Compound; Space group; Case; measured; Theory; Remark; Result
Nb6YK2Cl18; R-3; -; -; r²SCAN; -; electron mass m* in the basal (ab) plane 33 m_e
I4/mmm MoSi2(001) on P213 OsSi(100); -; -; -; r2SCAN+rVV10; -; "smallest cross-interface atomic separation 2.28 angstrom; dipole-induced potential shift at the interface -0.206 eV"
Pt7Mo; I4/mmm; -; -; r²SCAN; -; "Mo-site μ_spin magnitude (incl. SOC) 0.45 μ_B; total spin magnetization with SOC 0.68 μB per formula unit"
Ag2IrMg4; R-3m; -; -; r²SCAN; metallic, and in good metals electrons carry most of the heat; "K/G 2.28; longitudinal wave velocity 4.20 km/s; transverse elastic wave velocity vt 2.21 km/s; average elastic wave velocity vm 2.47 km/s; Debye temperature 277 K; minimum lattice thermal conductivity κ_min 0.68 W/m·K"
NbAgF6; C2/m; -; -; r²SCAN; -; "mean Ag Bader volume 20.7 Å³; mean Nb Bader volume 8.5 Å³; mean F Bader volume 16.1 Å³"
K2Cu(C2O4)2·4H2O; P21/c; -; -; r2SCAN+rVV10; -; "hull distance 51 meV per atom; crystal binding energy relative to isolated atoms 4.60 eV atom⁻¹; mass per unit volume 2.30 g/cc"
ordered Rb0.5Li0.5MnBr3; C2/c; -; -; r2SCAN+U+rVV10; -; average volume per atom 33 Å^3/atom
skutterudite Ru4LaP12; -; -; -; BLYP; -; average volume per atom 17 Å^3/atom
InZnTlI4; P21/m; -; -; r2SCAN+rVV10; -; "number of electrons in occupied 6s states per Tl atom 2.0; mean energy of the filled thallium 6s states measured from the valence band edge -4.27 eV; number of electrons in occupied 6p states per Tl atom 1.0; number of electrons in occupied 3d states per Zn atom 10; mean energy of the filled zinc 3d states measured from the valence band edge -6.56 eV; number of electrons in occupied 5s states per In atom 2.0"
Zn2Au10Sr; P-1; neutral Zn_Au (site 2 of 6), 26-atom cell, from the pure elements; -; PET-OMat-S (machine-learned potential); -; defect formation energy -0.4 eV
In2AlN3; Fmm2; -; -; HSE; -; computed lowest direct band-gap energy E_dir 2.636 eV
C28H22N8O6; P-1; -; -; r2SCAN+rVV10; -; "number of electrons in occupied 2p states per C atom 2.7; mean energy of the filled carbon 2p states measured from the valence band edge -4.87 eV; number of electrons in occupied 1s states per H atom 0.7; mean energy of the filled hydrogen 1s states measured from the valence band edge -5.46 eV; number of electrons in occupied 2p states per O atom 4.6; mean energy of the filled oxygen 2p states measured from the valence band edge -4.09 eV"
MnZnP2O7; P-1; -; -; HSE; -; computed minimum direct band gap 5.12 eV
CsTlAgI3; P21/m; -; -; r2SCAN+rVV10; -; "mean Cs Bader volume 39.7 Å³; mean Tl Bader volume 33.1 Å³; mean Ag Bader volume 23.4 Å³; mean I Bader volume 50.3 Å³"
FeIr2Co; Pmmn; +2% biaxial strain in the (001) plane; -; GGA-PBEsol; -; average volume per atom 13 Å^3/atom
Co2SrGeN; Cmcm; neutral Co_Ge, 30-atom cell, from the pure elements; -; r2SCAN+rVV10; doubtful: it includes the strain energy of another functional's geometry; defect formation energy 0.8 eV
Zr6Ga2Al; P-62m; -; -; r²SCAN; -; "unscreened plasma frequency 1.81 eV; rms electron group velocity at EF 1.94 ×10⁵ m/s; interconnect figure of merit ρλ 32.0 ×10⁻¹⁶ Ω m²; minimum plasma energy ħω_p 1.39 eV; maximum plasma frequency 2.44 eV; ρ × λ (best axis) 19.7 ×10⁻¹⁶ Ω m²"
AlGaB3N5; R3m; at 10 GPa; -; PET-MAD-S 1.6 (machine-learned potential); -; "average lattice thermal conductivity at 300 K 76.48 W/m·K; κL (⊥ c, 300 K) 98.40 W/m·K; isotopically pure lattice thermal conductivity κ_pure at 300 K, averaged over x, y and z 82.73 W/m·K"
TiRb2BrCl5; I4mm; +2.25% uniaxial strain along [110]; -; HSE; -; "computed lowest direct band-gap energy E_dir 3.162 eV; strain energy 0.401 meV per atom; uniaxial stress (tension positive) 0.251 GPa"
W2Ag3Na3O6F6; R-3; V_Na, site 3a at 0 0 0, in equilibrium with the phases into which the crystal would decompose; -; r2SCAN with HSE06 band edges; further charges may be stable; formation energy for EF in the middle of the band gap -0.10 eV
Fe2AcGe2; I4/mmm; double counting: fixed, bands: r2scan, kelvin: 600; -; r2SCAN+DMFT at 600 K with a fixed double counting; -; relative DMFT spectral weight of the magnetic ions at the poorer gap edge (taken as 0 for no gap or a gap set by a wide band) 0.00 %
WTi; Pmmn; -; -; r²SCAN; -; "number of electrons in occupied 3d states per Ti atom 2.9; centre of gravity of the occupied Ti 3d states with respect to the Fermi energy -1.39 eV; number of electrons in occupied 5d states per W atom 5.1; centre of gravity of the occupied W 5d states with respect to the Fermi energy -2.17 eV"
pseudowollastonite-type barium germanate; -; F_O, site 8f at 0.22 0.41 0.39, in the growth that favours it most; -; r2SCAN with HSE06 band edges; -; "formation energy at the VBM for charge state +1 -2.22 eV; formation energy at the VBM for charge state 0 1.62 eV; formation energy at the VBM for charge state -1 4.95 eV"
Ta2Bi4O11; P-1; Sn_Bi, site 2i at 0.07 0.05 0.32, in the growth that favours it most; -; r2SCAN with HSE06 band edges; -; formation energy for EF in the middle of the band gap 1.32 eV
beta-magnesium silicide; -; -2% biaxial strain in the (111) plane; unstrained Mg2Si (Fm-3m): highest zone-centre phonon 266.9 cm⁻¹ (300 K, infrared-active TO mode); r²SCAN; without LO-TO splitting; highest optical phonon frequency at Γ 313 1/cm
PbK2P4O12; I-4; electron carriers; -; r2SCAN + SOC; -; "absolute Seebeck coefficient S(T = 900 K) at doping level N = 1e+18 cm⁻³ -720 uV/K; absolute Seebeck coefficient S(T = 900 K) at doping level N = 1e+19 cm⁻³ -522 uV/K; absolute Seebeck coefficient S(T = 900 K) at doping level N = 1e+20 cm⁻³ -324 uV/K; absolute Seebeck coefficient S(T = 900 K) at doping level N = 1e+21 cm⁻³ -128 uV/K"
ZnY3Si3; Imm2; -; -; r²SCAN; -; bulk modulus B0 91 GPa
PtCo5MoTa; P4/mmm; -; -; GGA-PBEsol; -; "transverse wave speed cT in a polycrystalline solid 3.373 km/s; Debye temperature derived from elastic moduli 487.6 K"
PaCs3Te8; I-42m; -; -; r2SCAN+rVV10 shifted to the HSE06 gap; -; "computed absorption onset relative to the band gap 0.15 eV; α_direct at λ = 589 nm 9.1 per μm; ideal PCE at 0.5 μm absorber thickness (direct transitions only) 25.9 %"
CdSb-type ZnAs(001) covered by tetragonal MoSi2(101); -; -; -; r2SCAN+rVV10; -; "smallest cross-interface atomic separation 2.41 angstrom; dipole-induced potential shift at the interface 0.56 eV"
4H-silicon carbide; P63mc; Au hopping between interstitial positions, charge state +1; -; HSE; -; E_mig within the (0 0 1) plane 0.86 eV
Ta3O2; Aem2; -; -; r2SCANh; -; "mass per unit volume 13.49 g/cc; energy above the convex hull of competing phases 83 meV per atom"